First-principles data

MgAs2 (space group I4122) / GGA-PBEsol / hole conductivity effective mass (directional harmonic mean): 0.244 m_0 / VRH shear modulus G: 16.29 GPa / Hill Young's modulus EH: 43.13 GPa / single-crystal elastic constant C11: 46.00 GPa / single-crystal elastic constant C12: 37.00 GPa / single-crystal elastic constant C13: 31.27 GPa
Ga2ZnCu6 (space group No. 12) / r²SCAN / mean net atomic charge of Cu from Bader analysis: -0.10 e / mean net atomic charge of Zn from Bader analysis: 0.20 e / mean net atomic charge of Ga from Bader analysis: 0.20 e
Tl2CuAgCl6 (space group No. 139), (1 0 0) face, 10.3 Å film / DFT-LDA (remark: doubtful: it includes the strain energy of another functional's geometry) / surface formation energy: 0.3 J/m^2
SiO4S (space group No. 62) / r2SCAN+rVV10 / V/N: 14 Å^3/atom
InPO4·2H2O (space group P21/c) / r²SCAN / V/N: 10 Å^3/atom [experiment: InPH4O6 (Pbca): volume 9.69 Å³/atom (diffraction)]
Bi2CuS4 (space group Pnma) / r2SCAN+rVV10 / electric field gradient Vzz at Cu: 6.71 ×10²¹ V/m² / asymmetry parameter of the electric field gradient at Cu: 0.20 / magnitude of e²qQ/h at the Cu site: 35.7 MHz / highest nuclear quadrupole resonance frequency of copper: 18.0 MHz
HgFeS4C4N4 (space group No. 82) / r²SCAN / electric field gradient Vzz at Fe: 16.0 ×10²¹ V/m² / electric field gradient Vzz at N: -3.19 ×10²¹ V/m² / asymmetry parameter of the electric field gradient at N: 0.63
As2O2Cl6 (space group No. 14) / r2SCAN+rVV10 / occupation n_3p per Cl atom: 5.2 / Cl 3p-band center vs. VBM (occupied states): -1.48 eV
WCe3N6 (space group No. 36) / r²SCAN / occupation n_2p per N atom: 3.8 / N 2p-band center vs. VBM (occupied states): -1.93 eV
Fe3(PO4)2(OH)2 (space group P21/c) / r2SCAN+U / E_hull: 0.0 meV/atom / mass density: 3.63 g/cc [experiment: density 3.6 g/cm³ (barbosalite)]
Al3CuPd (space group No. 36) / r²SCAN / CIELAB lightness: 84 / CIELAB a*: -1 / b* value: 0.00 / chroma C*: 1
Cu4BaS3 (space group No. 63), electron carriers / HSE06 + spin-orbit coupling / Seebeck coefficient at 600 K and a carrier concentration of 1e+18 cm⁻³: -457 uV/K / Seebeck coefficient at 600 K and a carrier concentration of 1e+19 cm⁻³: -263 uV/K / Seebeck coefficient at 600 K and a carrier concentration of 1e+20 cm⁻³: -102 uV/K
InZn4Ag8 (space group No. 12) / r²SCAN / real part ε1 of the complex permittivity for 633 nm light: -17 / imaginary relative permittivity (2nk) at 633 nm: 13
SnCu (space group No. 63) / r²SCAN / R(450 nm): 70 % / R(550 nm): 72 % / R(633 nm): 75 % / R(650 nm): 75 %
Rb2HPO4 (space group No. 4) / HSE / calculated smallest direct gap: 6.08 eV / bandgap calculated with spin–orbit coupling (SOC): 6.08 eV
MnRh3In2 (space group Cmmm) / r²SCAN / net spin moment: 0.8 μB per atom
Ni2GeSe3 (space group P-3m1) / r2SCAN+rVV10 / largest on-site spin moment (sphere-integrated): 0.99 Bohr magnetons
MnCa2Cl6 (space group No. 58) / r2SCAN+U+rVV10 / calculated smallest direct gap: 5.12 eV
AgIrSc2C (space group No. 123) / r²SCAN / density of states at the Fermi level with spin-orbit coupling: 0.19 per eV per atom
C12H12CdN12 (space group No. 2), (1 1 0) face, terminated by H over H and N, from the bulk band edges / r2SCAN+rVV10 / E_vac − E_VBM: 6.5 eV
Ga4Pd3TiY2 (space group No. 115) / r²SCAN / CIELAB lightness: 82 / CIELAB a*: 2 / b* value: 12 / chroma C*: 12
PdLaSb3 (space group No. 57) / r2SCAN+rVV10 / V/N: 26 Å^3/atom [experiment: volume 25.63 Å³/atom (298 K, diffraction)]
YbB4O7 (space group No. 31) / r2SCAN + spin-orbit coupling / magnitude of the valence-band spin splitting: 6 meV / conduction band spin-splitting energy: 0.00 meV / conduction-band spin-splitting constant α: 0.07 eV Å
AgRb4Cl6 (space group No. 128) / r2SCAN+rVV10 / E_hull: 35 meV/atom / cohesive energy (E_coh): 3.14 eV per atom / mass density: 3.37 g/cc
hexagonal CdS, N substitutional on S / r2SCAN+rVV10 with HSE06 band edges / unpaired-spin count for q = +2: 1 / unpaired-spin count for q = +1: 0.00 / unpaired-spin count for q = 0: 1 / unpaired-spin count for q = -1: 0.00
Rh3Ca2As2 (space group No. 12) / r²SCAN / second-order elastic constant C11: 123 GPa / second-order elastic constant C12: 58.2 GPa / second-order elastic constant C13: 35.4 GPa / second-order elastic constant C22: 109 GPa / second-order elastic constant C23: 67.1 GPa / second-order elastic constant C33: 161 GPa
AgMg(110) on Si-ended Ti3SiC2(0001) (312 MAX structure) / r2SCAN+rVV10 / separation work: 2.21 J/m^2 / interfacial work of adhesion (bounded above by 2γ of the metal): 2.18 J/m^2 / Young–Dupré contact angle: 0 ° / interfacial spacing d: 2.09 Å
Y4GeO8 (space group No. 62), (0 1 0) face, terminated by O over O, Y and Y2GeO4 / r²SCAN / energy of occupied surface states above the valence band maximum: 0.15 eV / E_CBM − ESS (lowest unoccupied surface state): 0.21 eV / tensile surface stress τ averaged over in-plane directions: 0.0 N/m
Zn2BaSi2O7 (space group No. 63), Ni substitutional on Zn, in the growth that favours it most / r2SCAN with HSE06 band edges / defect formation energy of the 0 charge state for EF at the valence band edge: 0.56 eV / defect formation energy of the -1 charge state for EF at the valence band edge: 5.19 eV / defect formation energy of the -2 charge state for EF at the valence band edge: 10.74 eV
Fe2MnF8 (space group No. 121) / r2SCAN+U and HSE06 / second-order elastic constant C11: 176 GPa / second-order elastic constant C12: 112 GPa / second-order elastic constant C13: 83.1 GPa / second-order elastic constant C33: 114 GPa / second-order elastic constant C44: 37.5 GPa / second-order elastic constant C66: 35.2 GPa
MgCdSi2P4 (space group I-4) / GGA-PBEsol / lowest optical-branch frequency at the BZ center (negative for an imaginary mode): 82.49 cm⁻¹ / mean electronic dielectric constant ε∞: 9.947 / n∞ (orientational average): 3.154
Co3FeP4O16 (space group No. 6) / r2SCAN+U / net spin moment: 0.0 μB per atom